Compound & Space group & System & Theory & Result & experiment \\
\hline
LiAlF$_4$ & #14 & - & a learned potential, harmonic, at constant volume, on a structure that the potential relaxed and DFT didn't & harmonic heat capacity at 298 K by a learned potential 113.4 J/(mol K) & - \\
YZn$_4$Al$_4$P$_8$ & #164 & - & a learned potential, quasi-harmonic to first order, at constant pressure, on a structure that the potential relaxed and DFT didn't & heat capacity at constant pressure at 300 K by a learned potential 371 J/(mol K) & - \\
TaTc$_2$Sb & #225 & element: Sb & PBEsol, harmonic & ratio of the lowest phonon gap's upper edge to its lower (1 if there is no gap) by PBEsol 1; zero-point energy by PBEsol 30.7 meV per atom; vibrational entropy at 298 K by PBEsol 131.2 J/(mol K); harmonic heat capacity at 298 K by PBEsol 94.4 J/(mol K); mean frequency of Sb's vibrations by PBEsol 163 cm⁻¹; root-mean-square displacement of Sb along one axis at 298 K by PBEsol 0.058 Å & - \\
rock salt LaAs & - & - & PBEsol, quasi-harmonic to first order, at constant pressure & heat capacity at constant pressure at 300 K by PBEsol 49.2 J/(mol K) & - \\
Ti3N4 & C2/m & - & a learned potential, harmonic, at constant volume, on a structure that the potential relaxed and DFT didn't & harmonic heat capacity at 298 K by a learned potential 122.5 J/(mol K) & - \\
w-InN & - & - & r2SCAN, harmonic & vibrational entropy at 298 K by r2SCAN 45.2 J/(mol K); lowest phonon among the waves that double the cell (negative if imaginary) by r2SCAN 66 cm⁻¹; highest phonon at Γ without the LO shift by r2SCAN 573 cm⁻¹; mean phonon frequency by r2SCAN 331 cm⁻¹; zero-point energy by r2SCAN 61.5 meV per atom; most imaginary phonon (negative, or 0 if there is none) by r2SCAN 0 cm⁻¹ & standard entropy = 10.4 cal/(mol K) (298.15 K); InN (F-43m): highest zone-centre phonon = 457 cm⁻¹ (film, Raman scattering) \\
Rh3Sn7 & Im-3m & - & a learned potential, quasi-harmonic to first order, at constant pressure, on a structure that the potential relaxed and DFT didn't & heat capacity at constant pressure at 300 K by a learned potential 245 J/(mol K) & - \\
MgGeO$_3$ ilmenite & - & - & PET-OMAD-S (machine-learned potential) & lowest optical phonon at the zone centre (negative if imaginary) 194.3 cm⁻¹; mean linear thermal expansion coefficient at 300 K 7.323 10⁻⁶/K; thermal expansion coefficient across the c axis at 300 K 7.522 10⁻⁶/K; thermal expansion coefficient along the c axis at 300 K 6.927 10⁻⁶/K; mean Grüneisen parameter at 300 K 1.231; heat capacity at constant pressure at 300 K 90.75 J/(mol K) & linear thermal expansion coefficient = 7.77 10⁻⁶/K (333 K, X-ray powder diffraction), linear thermal expansion coefficient = 6.84 10⁻⁶/K (in the basal plane, 315 K, X-ray powder diffraction) \\
RbPd$_5$P$_3$ & #63 & - & a learned potential, quasi-harmonic to first order, at constant pressure, on a structure that the potential relaxed and DFT didn't & heat capacity at constant pressure at 300 K by a learned potential 215.1 J/(mol K) & - \\
Cd3Se2Te & P-3m1 & - & GGA-PBEsol & lowest optical phonon at the zone centre (negative if imaginary) 42.95 cm⁻¹; mean linear thermal expansion coefficient at 300 K 21.74 10⁻⁶/K; mean Grüneisen parameter at 300 K 2.502; heat capacity at constant pressure at 300 K 155.22 J/(mol K); entropy at 298.15 K 284.70 J/(mol K) & - \\
hexagonal La$_2$O$_2$S & - & - & GGA-PBEsol & mean linear thermal expansion coefficient at 300 K 9.105 10⁻⁶/K; mean Grüneisen parameter at 300 K 1.547; heat capacity at constant pressure at 300 K 111.55 J/(mol K); entropy at 298.15 K 132.05 J/(mol K) & linear thermal expansion coefficient = 3 10⁻⁶/K (hexagonal, single crystal, in the basal plane) \\
AlB2-type YB$_2$ & - & at 12 GPa & GGA-PBEsol & lowest optical phonon at the zone centre (negative if imaginary) 383.6 cm⁻¹; mean linear thermal expansion coefficient at 300 K 4.045 10⁻⁶/K; thermal expansion coefficient across the c axis at 300 K 3.133 10⁻⁶/K; thermal expansion coefficient along the c axis at 300 K 5.869 10⁻⁶/K; mean Grüneisen parameter at 300 K 1.006; heat capacity at constant pressure at 300 K 52.14 J/(mol K) & YB2 (AlB2 type, P6/mmm) at ambient pressure: linear thermal expansion coefficient = 9.4 10⁻⁶/K (along a, 293 to 873 K), linear thermal expansion coefficient = 8.5 10⁻⁶/K (along c, 293 to 873 K); YB2 (P6/mmm) at ambient pressure: linear thermal expansion coefficient = 9.4 10⁻⁶/K (in the basal plane, 300 to 900 K) \\
orthorhombic CaVO3 & Pnma & double counting: following, kelvin: 600 & PBEsol+DMFT at 600 K, paramagnetic & paramagnet's gap by DMFT 0.0 eV; mass enhancement by DMFT 1.8; electronic heat capacity coefficient γ by DMFT, per formula unit 10.0 mJ/(mol K²); paramagnet's largest lasting local moment along one axis by DMFT 0.5 μB; largest instantaneous local moment along one axis by DMFT 1.58 μB & CaVO3 (Pnma): Sommerfeld coefficient = 9.25 mJ/(mol K²) (below 20 K, by heat-pulse calorimetry, on a polycrystal) \\
anti-CdI2-type Ta$_2$C & - & - & PET-OMAD-S (machine-learned potential) & entropy at 298.15 K 74.40 J/(mol K) & standard entropy = 83.3 J/(mol K) (298 K) \\
Ir$_3$CuZn$_2$Al$_2$ & #123 & element: Cu & PET-OMAD, harmonic, at constant volume, on a structure that the potential relaxed and DFT didn't & harmonic heat capacity at 298 K by a learned potential 184.0 J/(mol K) & - \\
ZrSnS$_4$ & #82 & - & PET-OMAD-S (machine-learned potential) & lowest optical phonon at the zone centre (negative if imaginary) 68.15 cm⁻¹; mean linear thermal expansion coefficient at 300 K 28.93 10⁻⁶/K; mean Grüneisen parameter at 300 K 0.646; heat capacity at constant pressure at 300 K 137.82 J/(mol K); entropy at 298.15 K 215.70 J/(mol K) & - \\